DFT results

Q: What does PBEsol+DMFT at 600 K with a fixed double counting, paramagnetic give for As₂Mn₄Zr in P4₂/mnm, #136 (double counting: fixed, kelvin: 600)?
A: The paramagnetic DMFT band gap is 0.0 eV, the mass enhancement m*/m from DFT+DMFT is 5.0, the Sommerfeld coefficient γ per formula unit from DMFT is 114.1 mJ/(mol K²), the largest long-time local moment (z component, paramagnetic DMFT) is 2.2 μ_B and the maximum DMFT instantaneous local moment √⟨m_z²⟩ is 2.86 μ_B.

Task: estimate the r2SCAN result for PbYb in P4/mmm, #123.
Answer: bulk modulus B 46 GPa

Task: estimate the r2SCAN+rVV10 result for AuCs₂P in Cmcm, #63.
Answer: D_calc 6.08 g cm⁻³, E_compound − E_competing phases -47 meV atom⁻¹ and crystal binding energy relative to isolated atoms 2.82 eV per atom

Task: estimate the PBE result for CoCu₂ in I4/mmm, #139.
Answer: aggregate compressional wave velocity VP 5.066 km/s, shear sound speed (polycrystalline) 2.493 km/s and Debye temperature from elastic wave velocities 367.2 K

Q: What does r2SCAN give for Al2Ti in Immm?
A: The density of states within about 0.2 eV of the Fermi energy is 0.857 states/eV per atom and the ⟨vF⟩ is 3.498 10⁵ m/s.

Q: What does PET-OMat-S (machine-learned potential) give for AlInN₃Sc in P3m1, #156 (+3% uniaxial strain along [0001], other dimensions held)?
A: The lowest zone-center optical phonon frequency (negative if imaginary) is 108.2 1/cm.

Task: estimate the r2SCAN+rVV10 result for SnBr2 in Fm-3m.
Answer: theoretical smallest direct gap 3.17 eV
Experiment gives SnBr2 (Pnma) a band gap of 3.4 eV (powder, 300 K, diffuse reflectance).

Q: What does r2SCAN give for NbP in P6̄m2, #187?
A: The lowest principal value of ρe-ph at 300 K from the r2SCAN functional is 14.54 μΩ·cm, the ρ_max/ρ_min over crystal directions in r2SCAN is 2.2, the r2SCAN electron-phonon resistivity at 77 K in the Ziman approximation is 1.82 μΩ·cm, the relative temperature coefficient of the electron-phonon resistivity, d(ln ρ)/dT, at 300 K is 0.42 % per K, the r2SCAN Drude scattering time τ at 300 K is 44.5 fs and the r2SCAN plasma frequency is 2.19 eV.

Task: estimate the r2SCAN result for Co₂Cu₃Y₄ in P2/m, #10.
Answer: D_calc 6.26 g cm⁻³, crystal binding energy relative to isolated atoms 4.27 eV per atom and Fermi-level density of states 0.73 per eV per atom

Task: estimate the PBE result for PdRu₂Zr₃ in P3̄m1, #164.
Answer: E_form -0.60 eV per atom

Task: estimate the r2SCAN result for La2Pd2AgAl5 in Ibam.
Answer: D_calc 5.98 g cm⁻³, E_compound − E_competing phases 9 meV atom⁻¹, crystal binding energy relative to isolated atoms 4.39 eV per atom and Fermi-level density of states 0.46 per eV per atom

Task: estimate the r2SCAN result for PbMnTeO6 in P312.
Answer: largest local moment 2.50 μ_B, saturation magnetic polarisation Js 0.00 T and energy advantage of parallel spin alignment over the best alternative arrangement -6 meV per magnetic atom

Q: What does PET-OMAD-S (machine-learned potential) give for AsCuLi₂ in P6₃/mmc, #194?
A: The bulk modulus B is 54 GPa.

Task: estimate the HSE06 result for BiRbS₂ in P6₃/mmc, #194.
Answer: theoretical smallest direct gap 2.32 eV

Q: What does r2SCAN give for Al₄GdNi in Cmcm, #63?
A: The volume is 17.2 Å3/atom.

Task: estimate the GFN1-xTB (tight binding) result for Al₃Ga₄P₇ in R3m, #160.
Answer: volume 22.0 Å3/atom

Q: What does r2SCAN+rVV10 with independent particles and r2SCAN+rVV10's gap, where absorption reaches 1 per μm give for KMgSb in P4/nmm, #129?
A: The optical absorption edge taken at α = 1 μm⁻¹ is 1.99 eV.

Q: What does PBE give for Bi₄Ho₄Ni₃ in P4̄3m, #215?
A: The D_calc is 10.40 g cm⁻³, the E_compound − E_competing phases is 20 meV atom⁻¹ and the Fermi-level density of states is 0.121 per eV per atom.

Task: estimate the r2SCAN result for Li2Ti4N5 in P-3m1.
Answer: ω_log (r2SCAN) 26.8 meV, London magnetic penetration depth of the defect-free crystal from r2SCAN 66 nm, clean-limit coherence length (r2SCAN) 17 nm, relative width of the superconducting gap distribution on the Fermi surface (r2SCAN functional) 23 %, twice the first moment of the Eliashberg function α²F(ω) in r2SCAN 1262 meV² and clean-limit depairing current density 138 MA/cm²

Q: What does r2SCAN+U+rVV10 give for Cl₅Li₂Mn in C2/m, #12?
A: The largest local moment is 3.75 μ_B, the saturation magnetic polarisation Js is 0.00 T and the energy advantage of parallel spin alignment over the best alternative arrangement is -37 meV per magnetic atom.

Task: estimate the r2SCAN result for CoIMgO₆ in P312, #149.
Answer: D_calc 5.37 g cm⁻³, E_compound − E_competing phases -33 meV atom⁻¹ and crystal binding energy relative to isolated atoms 3.99 eV per atom

Task: estimate the TASK result for AsMgNa in P4/nmm, #129 (-2% biaxial strain in the (001) plane).
Answer: reciprocal of the direction-averaged inverse hole effective mass 0.596 m₀

Task: estimate the r2SCAN result for H₆IrKSn in R3m, #160.
Answer: D_calc 4.88 g cm⁻³ and crystal binding energy relative to isolated atoms 2.98 eV per atom

Task: estimate the r2SCAN result for Ba₂Pd₃PtY₂ in Pmm2, #25.
Answer: D_calc 7.48 g cm⁻³, crystal binding energy relative to isolated atoms 4.60 eV per atom and Fermi-level density of states 0.62 per eV per atom